Calculated properties

A sheet of copper(I) iodide (CuI) (two layers, parallel, I over Cu) was studied in PBE+D3(BJ), where its adhesion energy between the two layers equals 0.320 J/m2.
Within HSE, orthorhombic CeSnSe4 in #44 is found to have a theoretical minimum direct band gap of 1.48 eV.
cubic platinum dibismuthide (PtBi2) in #225 was studied in r²SCAN, where its electrical resistivity of a square nanowire 8 nm wide at 300 K (r2SCAN) equals 24.6 μΩ-cm.
As measured, unstrained MgAl2O4 (Fd-3m) has a volume of 9.45 Å³/atom (diffraction). Within GGA-PBEsol, normal spinel magnesium aluminate (-2% uniaxial strain along [001]) is found to have an atomic volume of 9 Å3/atom.
tetragonal Li5PS in #123 was studied in r²SCAN+rVV10, where its total magnetic moment per atom equals 0.0 μB/atom.
CoAlSi in Cmce was studied in r²SCAN, where its atomic volume equals 13 Å3/atom.
Within PBE+rVV10L, antiperovskite Ni3ZnN is found to have an atomic volume of 11 Å3/atom.
triclinic NaI3Br3 in #1 was studied in r²SCAN, where its theoretical minimum direct band gap equals 1.25 eV.
orthorhombic lithium aluminum disulfide (LiAlS2) in #33 was studied in HSE, where its theoretical minimum direct band gap equals 5.41 eV.
tetragonal scheelite bismuth vanadate was studied in HSE, where its theoretical minimum direct band gap equals 3.33 eV.
Within HSE06 with spin-orbit coupling, monoclinic Tl3PTeSe2 in #8 is found to have a CB-edge spin splitting Δ_c from HSE06 of 42 meV, a HSE06+SOC band gap of 0.93 eV, a HSE06 share of the spin texture along one axis near the VBM of 88 %, a valence-band-edge spin splitting calculated with HSE06 of 13 meV, a VBM Rashba splitting coefficient calculated with HSE06 of 0.37 eV Å and an E_g^dir − E_g (HSE06+SOC) of 0.16 eV.
Within GGA-PBEsol, PbBr2 in Fm-3m (remark: without LO-TO splitting) is found to have an ω_max(Γ) of 115 1/cm.